Calculated properties

Within DFT-PBEsol, a neutral P vacancy (V_P) in In3PAs2 (No. 156) (simulation box of 24 atoms) (remark: doubtful: the moment doesn't fit the electron count, so bands are partly filled on this k-mesh) is found to have a net spin magnetic moment per cell of 0.725 μB and a largest local magnetic moment (spin contribution) of 0.034 μB. Within DFT-HSE06, YLaO2Te (No. 129) is found to have a computed band gap of 2.28 eV. the La2PTe (10-17) surface (No. 166) was studied in DFT-PBE, where its surface energy γ equals 0.69 J m-2. Within DFT-r2SCAN, lithium zinc oxide (Li2ZnO2) (No. 24) is found to have a net spin moment of 0.00 μ_B/atom. Within DFT (LDA), Bi2I3Cl3 (No. 5) is found to have a volume of 36.1 Å3/atom. Within DFT-PBE, the In3NPAs (11-20) surface (No. 156) (6.0 Å thick layer) is found to have a surface ionisation energy of 4.72 eV. rutile GeO2 (P42/mnm) (-1% biaxial strain in the (001) plane) was studied in DFT-PBE (remark: doubtful), where its static εr equals 14.5. Experimentally, unstrained GeO2 (P42/mnm) has a static permittivity of 14.5 (single crystal, in the basal plane, infrared reflectance). fcc Ca (No. 225) was studied in DFT-PBEsol, where its ρ(300 K) equals 9.7 μΩ cm. As measured, it has a resistivity of 3.43 μΩ cm (293 K). Within DFT-r2SCAN, cesium indium hydride (Cs3InH6) (No. 87) is found to have an E_form of -0.19 eV/atom. La3Ir7B2 (R-3m) was studied in DFT-PBE, where its volume equals 16.8 Å3/atom. Within DFT-PBEsol, rhombohedral Al4C3 (No. 166) (-0.5% biaxial strain parallel to (0001)) (remark: without LO-TO splitting) is found to have a highest-frequency Γ mode without LO–TO splitting of 859 cm-1. In experiments on Al4C3 (R-3m), the highest zone-centre phonon is 864 cm⁻¹ (the highest of six Raman-active modes, at room temperature, by Raman spectroscopy, on a powder). Within phonons alone in r2SCAN, at 300 K, nickel hydride (NiH) (No. 225) is found to have an electron λ_mfp (300 K, r2SCAN) of 15.0 nm. Zn2BeS2Se (No. 156) (+3% biaxial strain parallel to (0001)) was studied in PET-OMat-S (machine-learned potential), where its elastic strain energy equals 14.61 meV atom⁻¹ and its half-trace of the in-plane stress tensor (compression negative) equals 3.821 GPa. Within r2SCAN+rVV10, Na2ZnGeS4 (Pc) is found to have a ρ of 2.96 g/cm³ and a cohesive energy of 3.51 eV/atom. Within DFT-r2SCAN, potassium osmium iodide (K2OsI6) (No. 14) is found to have a ρ of 4.79 g/cm³, an E_compound − E_competing phases of 52 meV atom⁻¹ and a cohesive energy of 2.65 eV/atom. Within optB88-vdW, LiPd2Pb (Fm-3m) is found to have a DOS near EF (about ±0.2 eV) of 0.454 states/eV per atom and a mean Fermi velocity ⟨vF⟩ of 7.505 10⁵ m/s. BaZn2P2 (I4/mmm) was studied in DFT-r2SCAN, where its ρ equals 5.15 g/cm³, its E_compound − E_competing phases equals 25 meV atom⁻¹ and its cohesive energy equals 3.17 eV/atom. Within revPBE+D3(BJ), cubic Laves phase Au2Na (remark: without LO-TO splitting) is found to have a highest-frequency Γ mode without LO–TO splitting of 223 cm-1. Fe2O3·H2O (No. 13) was studied in r2SCAN+U+rVV10, where its ρ equals 4.12 g/cm³ and its E_compound − E_competing phases equals 87 meV atom⁻¹. Measurements on FeO(OH) (phase not stated) find a density of 4.37 g/cm³. Within DFT-PBEsol, hafnium manganese phosphide (HfMnP) (No. 189) is found to have a volume of 13.6 Å3/atom. Within DFT-PBE, intermetallic Mg2Ta2Ru3Pt (No. 224) is found to have a ρ of 12.13 g/cm³, a cohesive energy of 6.09 eV/atom and an electronic DOS g(EF) of 0.27 per eV per atom. cesium mercury chromium sulfide (Cs2HgCrS4) (No. 82) was studied in DFT-PBE, where its largest atomic magnetic moment equals 1.65 μB, its magnetic polarization J equals 0.09 T and its ferromagnetic stabilization energy relative to the lowest competing magnetic order equals 3 meV per magnetic atom. calcium aluminum carbide (CaAl2C2) (No. 164) was studied in revPBE, where its hole effective mass (harmonic mean over directions) equals 0.472 m_0. Within r2SCAN+rVV10, orthorhombic NiTiSi is found to have an E_form of -0.88 eV/atom.